Simulation summary

Compound	Space group	Case	Functional	Remark	Result	experiment
CdMgSi2P4	I-4, tetragonal	-	r2SCAN	-	largest thickness-shear coupling k² 0.5 %; max. e31,f (clamped film) 0.16 C m⁻²; maximum piezoelectric energy-harvesting figure of merit (FOM) 0.3 GPa	-
(100) BaPt2GeBi surface	P21/m, monoclinic	9.5 Å slab	SCAN+rVV10	-	WF 3.60 eV	-
Zn3IrNi2Zr3	P-62m, hexagonal	-	r2SCAN	-	DOS at EF with SOC 0.63 per eV per atom; cohesive energy including spin-orbit coupling 4.57 eV per atom	-
Fe3MnZr2Hf2	P4mm, tetragonal	superlattice with a 2 + 2 repeat	HSE06	doubtful	average volume per atom 17.2 Å³/atom	-
(210) Ni9LaSi2 surface	I41/amd, tetragonal	-	the study of adsorption in HSE06+D4 (starting from r²SCAN's structures)	-	ΔE_ads(COOH) at the HSE06-D4 level -2.54 eV; E_ads(COOH) − E_ads(HCOO) (HSE06+D4) 0.31 eV; ΔE_ads(HCOO) at the HSE06-D4 level -2.84 eV	-
Pt3BiO8	P63mc, hexagonal	at 600 kelvin	r2SCAN	metallic, and in good metals electrons carry most of the heat; the lattice part leaves out scattering by electrons, so may be too high	lattice thermal conductivity 6.8 W m⁻¹ K⁻¹; κ_lat without phonon-isotope scattering 6.9 W m⁻¹ K⁻¹; κL at 100 nm grain size 4.6 W m⁻¹ K⁻¹; phonon thermal diffusivity 2.4 mm²/s; isochoric heat capacity Cv 2.82 MJ/(m³ K); heat-capacity-weighted relative anharmonic linewidth (% of phonon frequency) 1.8	-
Sr3BN3	P4/mmm, tetragonal	-	r2SCAN	-	boron electric field gradient (Vzz) -3.46 ×10²¹ V/m²; η of the EFG at B 0.00; unsigned quadrupole coupling constant (QCC) of B 3.40 MHz; highest ν_NQR(B) 1.70 MHz	-
hcp rhenium	-	-	HSE06+D3	-	elastic constant C33 817 GPa; elastic constant C44 173 GPa; elastic constant C66 223 GPa	C33 683.5 GPa (hexagonal, single crystal, 298 K), C44 161 GPa (single crystal), C66 171.4 GPa (hexagonal, single crystal, 298 K)
F-43m InSb(110) on top of Fm-3m NaH(100)	-	-	r²SCAN+rVV10 with HSE06 band edges	-	ΔEv (InSb relative to NaH) 2.10 eV; ΔEc (InSb relative to NaH) -2.71 eV	-
Zn3As2 (zinc arsenide)	P42/nmc, tetragonal	-	r²SCAN+rVV10	-	magnetic moment 0.00 μB per atom	-
TiGeO4	Cmmm	Ti on Ge's site	r²SCAN with HSE06 band edges	-	(+/0) CTL above the VBM 0.08 eV; (+/0) CTL below the CBM 2.81 eV	-
NiPbF6	R-3, rhombohedral	-	r²SCAN+U	-	hole effective mass in the ab plane 13 m₀; m*h,∥c 9.2 m₀	-
Co2SiO4 (cobalt(II) orthosilicate)	Pnma, orthorhombic	at 300 kelvin	r²SCAN+U	-	third-order anharmonic force in classically sampled thermal configurations as a percent of the harmonic force 14; four-phonon scattering as a percentage of all scattering of heat-carrying phonons 6; percentage contribution of tunneling to thermal conductivity 8	-
MoO2Br2 (molybdenum dibromide dioxide)	Cc, monoclinic	-	r²SCAN+rVV10 and r²SCAN	signs depend on the cell's orientation	piezoelectric constant e31 -0.08 C m⁻²; piezoelectric constant e32 0.29 C m⁻²; piezoelectric constant e33 -1.83 C m⁻²; piezoelectric constant e35 0.48 C m⁻²	-
Ga2PdBr4Cl2	I4/mmm, tetragonal	-	r2SCAN	-	formation energy per atom -0.56 eV per atom	-
sphalerite-type cadmium telluride	-	-	PBEsol	-	formation energy per atom -0.38 eV per atom	formation enthalpy -23.5 kcal/mol (298 K)